Calculations on InGa3Al2N6 in Cm with HISS+SOC yield a volume of 11.5 Å³ per atom.
Calculations on demicheleite-(Cl) (BiSCl) with BLYP (remark: it relaxed far from the starting structure) yield a volume of 36.7 Å³ per atom. As measured, it has a volume of 25.33 Å³/atom (diffraction).
With r2SCAN meta-GGA, we obtain for TbRu2Si2 in I4/mmm a volume of 16.6 Å³ per atom. In experiments on it, the volume is 16.53 Å³/atom (diffraction).
With HSE06 hybrid DFT, we obtain for AgCuIn2S4 in I-4 (at 4 GPa) a volume of 21.8 Å³ per atom.